Computed values

rhombohedral Y2CS in R-3m, rhombohedral | r2SCAN shifted to the HSE06 gap | calculated onset above band gap: 0.31 eV | onset of direct absorption at 10 per μm: 1.05 eV | direct absorption at 589 nm: 24 per μm | efficiency of an ideal solar cell 0.5 μm thick by direct absorption: 9.6 %
trigonal VTiZr2N4 in P3m1, trigonal, keeping the Zr2TiNbN4 lattice | r2SCAN (remark: doubtful) | resistivity from phonons at 300 K (in the basal plane): 255.3 μΩ cm | resistivity from phonons at 300 K (along c): 86.05 μΩ cm | electron-phonon coupling constant λ: 1.278 | electrons' mean free path at 300 K: 1.321 nm
Ba2Ce(CO3)3F in P21/m | r2SCAN+U shifted to the HSE06 gap | refractive index at 589 nm (at 41° from c): 1.58 | refractive index at 589 nm (along b): 1.70 | refractive index at 589 nm (at 28° from a): 1.71 [experiment: Ba2Ce(CO3)3F (zhonghuacerite): refractive index 1.745 (at 589 nm, in the basal plane)]
C24H18NPS in P-1, at 1 GPa | rVV10 | longest distance from N to its first shell of neighbours: 1.427 Å | change in volume: -5.908 %
orthorhombic Pt3NiTa6 in Amm2, orthorhombic, under biaxial strain of +1.5% in the (100) plane | optB88-vdW | density of states within about 0.2 eV of the Fermi level: 0.790 states/eV per atom | energy relative to the unstrained cell: 8.363 meV/atom | mean in-plane stress, positive in tension: 5.103 GPa
Nb3MnP4 in P-6m2 | r2SCAN+rVV10 | largest atomic moment: 3.03 μB | magnetisation: 0.00 T | size of the spin polarisation at Fermi level: 0.00 % | lead of parallel spins over the best other order: -36 meV per magnetic atom
monoclinic Co6BP in C2, monoclinic | r2SCAN | volume: 9.9 Å³/atom
HgCd2S3 in Cc, S vacancy, site 4a at 0.37 0.42 0.12 | HSE06 (remark: further charges may be stable) | transition level above valence band (+2/0): 1.11 eV | transition level below conduction band (+2/0): 0.41 eV
hexagonal GaPtMn | r2SCAN + SOC | magnetic anisotropy constant: 2.50 MJ/m³ | magnetic anisotropy energy: 0.71 meV per magnetic atom | magnetic anisotropy field: 6.0 T | magnetic hardness parameter: 1.70 | bound on the energy product: 217 kJ/m³ | spin magnetisation: 1.04 T [experiment: saturation moment per atom 0.8767 μB (Ni2In type, powder, 4 K, VSM magnetometry)]
tetragonal Bi2Eu4O in I4/mmm, tetragonal | HSE06 | largest spin moment on one atom: 6.735 μB
monoclinic cadmium formate dihydrate in P21/c, monoclinic, (001) slab, HO termination above a half layer of H, H and CO | r2SCAN+rVV10 | surface energy: 0.33 J/m2
monoclinic AgOF in C2/m, monoclinic, (010) slab, 7.2-Å-thick slab | HISS (remark: doubtful: the cells may be in different spin or electronic states, so their differences needn't come from the stated change) | calculated smallest direct gap: 1.295 eV